We ran PET-OMAD-S (machine-learned potential) on rhombohedral Cd5Zn2Se3Te4 (space group R3m) and found that its V/N is 30 Å³ per atom.

We ran r2SCAN+rVV10 on a VN(100) (Fm-3m)/ZrS3(001) (P21/m) junction and found that its minimum interfacial distance is 2.73 Å and its interface dipole potential is -0.990 eV.

When NaCl-type thorium monocarbide is calculated with r2SCAN, quasi-harmonic to first order, the mean linear thermal expansion coefficient at room temperature from r2SCAN is 9.6 ×10⁻⁶ K⁻¹, the r2SCAN average linear TEC in the range 300–1000 K is 9.8 ×10⁻⁶ K⁻¹, the thermodynamic Gruneisen parameter γ_th at room temperature from the r2SCAN meta-GGA is 2.01 and the constant-volume thermal pressure coefficient at room temperature from the r2SCAN functional is 3.95 MPa/K. Measurements on it find a linear thermal expansion coefficient of 6.53 10⁻⁶/K (295 to 1173 K, lattice parameter against temperature).

We ran r²SCAN on monoclinic barium dititanate (space group C2) and found that its hydrostatic piezoelectric strain constant is 3.9 pC/N, its minimum principal piezoelectric strain coefficient for a field along the polar axis is -4.5 pC/N, its maximum shear piezoelectric coefficient is 10.4 pC/N and its k²_max (thickness-shear mode) is 2.3 %.

We ran r²SCAN on tetragonal LaMg2PtGa (space group I4mm) and found that its La 5d orbital occupancy per atom is 2.1, its occupied La 5d band center relative to the Fermi level is -2.33 eV, its La 4f orbital occupancy per atom is 0.2, its occupied La 4f band center relative to the Fermi level is -1.70 eV, its Pt 5d orbital occupancy per atom is 9.2 and its occupied Pt 5d band center relative to the Fermi level is -3.37 eV.

When cubic magnesia (space group Fm-3m) is calculated with derived from diffusion Monte Carlo on cohesion (with LDA's fixed nodes) and from the RPA on formation and cohesion (on r2SCAN's orbitals), the RPA underestimate of E_coh is 0.18 eV atom⁻¹.

We ran r²SCAN on triclinic PdV2S4 (space group P-1) and found that its C24 is 15.1 GPa, its C25 is 7.4 GPa, its C26 is -14.9 GPa, its C34 is 19.7 GPa, its C35 is 22.3 GPa and its C36 is -0.3 GPa.

We ran HSE06 on the (110) surface of Cs2RbAsF6 (space group Fm-3m) (6.6 Å film) and found that its calculated E_gap is 5.1 eV.

When the rhombohedral HgP2(0001) surface (space group R3m) (terminated by P over P and Hg, from the bulk band edges) is calculated with HSE06, the surface ionization energy is 5.4 eV.

When monoclinic RbLu(SO4)2 (space group P2/c) (temperature: 300 K) is calculated with r²SCAN, the lattice thermal conductivity (k_L) is 1.3 W/mK, the isotope-pure lattice thermal conductivity (LTC) is 1.4 W/mK, the lattice thermal conductivity including grain-boundary scattering (100 nm grains) is 1.2 W/mK, the lattice thermal diffusivity is 0.68 mm²/s and the heat capacity at constant volume (C_v) is 1.97 MJ/(m³ K).

We ran r²SCAN on tetragonal CaMnGe (space group P4/nmm) and found that its C11 is 127 GPa, its C12 is 9.7 GPa, its C13 is 36.4 GPa, its C33 is 92.5 GPa, its C44 is 46.1 GPa and its C66 is 45.1 GPa.

When valence-band holes in rhombohedral cesium hexafluoroarsenate (space group R-3) is calculated with r2SCAN+SOC (remark: The holes are so heavy that they may hop rather than move in bands, which the calculation assumes), the thermopower at 600 K for a doping level of 1e+18 cm⁻³ is 938 μV K⁻¹, the thermopower at 600 K for a doping level of 1e+19 cm⁻³ is 739 μV K⁻¹, the thermopower at 600 K for a doping level of 1e+20 cm⁻³ is 541 μV K⁻¹ and the thermopower at 600 K for a doping level of 1e+21 cm⁻³ is 342 μV K⁻¹.

We ran r²SCAN on triclinic In2RuO5 (space group P1) and found that its V/N is 12 Å³ per atom.

When Cs2TlCuBr4 (space group Cmcm) is calculated with r2SCAN+rVV10, the energy above the convex hull is 123 meV atom⁻¹, the cohesion energy is 2.99 eV atom⁻¹, the crystal density is 3.86 g/cc and the formation energy E_f calculated with spin–orbit coupling (SOC) is -1.219 eV atom⁻¹.

When tetragonal Li4Mg2HgGa (space group P-4m2) is calculated with r²SCAN, the g(E_F) is 0.29 per eV per atom.

When tetragonal ScRh2Sn (space group P4/mmm) is calculated with r²SCAN, the position of the reflectivity dip is 590 nm and the R at the reflectance dip is 46 %.